Computed values

formula & space group & system & functional & remark & result & lab value \\
\hline
CaCoGa3 & C2/m & - & r2SCAN & - & magnetization 0.11 T; spin polarization at the Fermi level 20 % & - \\
MgO & - & F(i) diffusion, +1 charge state & HSE06 & At the highest saddle the closed shell isn't the lowest electronic state & migration energy (Em) for three-dimensional transport 3.23 eV & - \\
cubic NZr & - & - & OFR2 & - & V/N 12 Å³/atom & volume 11.99 Å³/atom (diffraction) \\
Co4Zn & R-3m & double counting: fixed, bands: pbesol, kelvin: 600 & PBEsol+DMFT at 600 K with a fixed double counting & - & magnetic-ion contribution to the states at the poorer edge of the DMFT gap (0 if there is no gap or a wide band sets it) 0.00 % & - \\
Bi6O12Te & R-3 & - & r2SCAN & - & largest ωLO among the polar modes 682 1/cm & - \\
B4UW & Cmmm & - & r2SCAN & - & elastic stiffness constant C11 557 GPa; elastic stiffness constant C12 47.4 GPa; elastic stiffness constant C13 154 GPa; elastic stiffness constant C22 501 GPa; elastic stiffness constant C23 150 GPa; elastic stiffness constant C33 401 GPa & - \\
HfVSnS6 & R3 & - & HSE06+D3(BJ) & - & V/N 20 Å³/atom & - \\
InOF & Fddd & F and O on each other's sites, charge: 0 & r2SCAN & - & close anti-site pair energy 0.77 eV & - \\
CsI3 & R-3m & - & LDA & - & V/N 42 Å³/atom & CsI3 (Pnma): volume 47.45 Å³/atom (diffraction) \\
a-BO1.09N0.27/GaN heterojunction & - & - & r²SCAN with hybrid band edges & a learned potential made the glass; this method failed a lab check: barrier for electrons & band offset CBM(insulator) − CBM(semiconductor) 4.273 eV & - \\
Ca2KP2Rb & P4mm & - & r2SCAN & - & crystal density 2.290 g/cm3; mean distance to the closest neighbouring atom 3.034 Å; lattice parameter a 5.039 Å; c lattice constant 7.617 Å; mean bond length between the P site and its 4 nearest neighbours 2.885 Å & - \\
Br6LiMgSc & P-31c & - & r²SCAN+rVV10 & - & n(Sc 3d) per atom summed over filled states 1.5; n(Br 4p) per atom summed over filled states 5.6; normalized first moment of the occupied Br 4p projected density of states about the VBM -1.69 eV & - \\